crystal  space group  system  expt.  method  remark  result
triclinic Co$_{2}$O$_{2}$(OH)$_{2}$·H$_{2}$O  P1, #1  spin polarisation off  -  r2SCAN+rVV10  -  density 3.79 g/cm³; cohesive energy 4.21 eV/atom
orthorhombic Lu$_{2}$TeO$_{6}$  P2$_{1}$2$_{1}$2$_{1}$, #19  -  -  PBE0  -  band gap by PBE0 5.90 eV
trigonal SrMg$_{2}$N$_{2}$  P-3m1, #164  +1.6% biaxial strain parallel to (0001)  -  PBEsol  -  volume 14.6 Å³/atom
monoclinic CaFeO(PO$_{4}$)  C2/c, #15  -  -  HSE06  -  calculated least direct gap 3.42 eV; density 3.74 g/cm³
cubic PtAuCu$_{6}$  Fm-3m, #225  -  -  PET-OMAD-S (machine-learned potential)  -  bulk modulus 172 GPa
hexagonal NaLiTe  P6$_{3}$mc, #186  -  -  r2SCAN+rVV10  -  energy of formation -1.13 eV/atom
rhombohedral SbB$_{3}$S$_{6}$  R3, #146  -  -  r2SCAN  -  calculated band gap 2.51 eV
layered LiRhO$_{2}$  R-3m, #166  under uniaxial strain of +1.6% in the [11-20] direction  -  PET-OMat-S (machine-learned potential)  -  volume 9.7 Å³/atom
BiHg2F7  Cm  -  -  r2SCAN  -  net moment 0.00 μB/atom
Gd2MnC4  No. 23  -  -  r2SCAN  -  volume 13.6 Å³/atom
rhombohedral Li$_{2}$Au$_{2}$Sn  R-3m, #166  wavelength: 633, thickness: 10  -  PBEsol, from the optical spectrum  -  plasma energy of the free electrons 6.98 eV
orthorhombic PbSi$_{3}$O$_{8}$  Immm, #71  -  -  r2SCAN  -  net moment 0.00 μB/atom
monoclinic AlIn$_{3}$Ga$_{2}$P$_{2}$Sb$_{4}$  C2, #5  -  -  r2SCAN  doubtful: the gap is so narrow that the bands may be inverted  mean electron mass 0.04 m_e
L11 PtCu  R-3m, #166  under uniaxial strain of +1.5% in the [0001] direction  -  EAM (force field)  -  energy relative to the unstrained cell 1.812 meV/atom; uniaxial stress, positive in tension 3.033 GPa
La6PtI10  P-1  -  -  r2SCAN+rVV10  -  volume 41.7 Å³/atom
tetragonal KBH$_{4}$  -  -  volume = 12.01 Å³/atom (diffraction)  r2SCAN+rVV10  -  volume 11.6 Å³/atom
Mn2IrPt  P4/mmm  -  -  PBE  -  density 14.77 g/cm³; energy above competing phases 48 meV/atom; cohesive energy 5.52 eV/atom; states at Fermi level 0.76 per eV per atom
Tl3Ta3O6(BO3)2  P-62m  -  -  r2SCAN  -  volume 13.4 Å³/atom
hexagonal Y$_{2}$Ru$_{2}$I  P6$_{3}$/mmc, #194  -  -  r2SCAN+rVV10  -  spin polarisation of the current, negative for the minority spin 4 %; root-mean-square Fermi velocity 3.39 10⁵ m/s; lowest plasma frequency of any direction 1.03 eV; resistivity times mean free path 25.6 10⁻¹⁶ Ω m²; resistivity times mean free path, along the best axis 18.1 10⁻¹⁶ Ω m²; resistivity times mean free path, along the worst axis 149.4 10⁻¹⁶ Ω m²
hexagonal OsRh$_{2}$Ir$_{2}$  P6$_{3}$/mmc, #194  (0001)-oriented surface  -  RPBE  -  adsorption energy of N by RPBE 0.04 eV; adsorption energy of O by RPBE 0.59 eV; adsorption energy of N less that of O by RPBE -0.55 eV
CsCl-type YbMg  -  spin polarisation off  -  PBE  -  shear modulus 16 GPa; Young's modulus 40 GPa
NaCr2H5  I4mm  -  -  r2SCAN  -  density 2.58 g/cm³; cohesive energy 2.20 eV/atom; states at Fermi level 0.20 per eV per atom
hexagonal Ra$_{3}$Pb  P6$_{3}$/mmc, #194  -  -  PBE  -  net moment 0.00 μB/atom
rhombohedral Nb$_{2}$CN  R-3m, #166  -  -  anisotropic Eliashberg theory in PBEsol  -  superconducting temperature by anisotropic Eliashberg theory 8.6 K
TlSe-type In$_{0.5}$Ga$_{0.5}$Te  I4/mcm, #140  -  -  HSE06  -  volume 30.8 Å³/atom
Ca3CCl2  Immm  -  -  r2SCAN+rVV10  -  volume 21.4 Å³/atom
rock-salt SrTe  Fm-3m  +3.6% biaxial strain in the (111) plane  -  PET-OMat-S (machine-learned potential)  -  volume 39.5 Å³/atom
tetragonal LuIrH  P4/mmm, #123  -  -  r2SCAN+rVV10  -  density 15.50 g/cm³; energy above competing phases 101 meV/atom; cohesive energy 5.58 eV/atom; states at Fermi level 0.23 per eV per atom
rhombohedral Ag$_{3}$HoS$_{3}$  R-3, #148  temperature: 300  -  Boltzmann equation in PET-OMat, on a structure that the potential relaxed and DFT didn't  -  mean width of the phonons, as a share of their frequency, at 300 K by the Boltzmann equation in a learned potential 46.7 %
trigonal InAl$_{2}$P$_{3}$  P3m1, #156  -  -  PW91  -  volume 23.0 Å³/atom
BaSrPb  Pnma  -  -  HSE06  -  calculated least direct gap 0.46 eV; density 5.61 g/cm³; energy above competing phases -20 meV/atom
monoclinic Rb$_{6}$W$_{2}$MoO$_{12}$  C2/m, #12  gap: HSE06, wavelength: 500, thickness: 500  -  r2SCAN with independent particles and HSE06's gap, where absorption reaches 1 per μm  by direct transitions alone, 0.08 eV above the indirect gap  photon energy at which absorption reaches 1 per μm 6.23 eV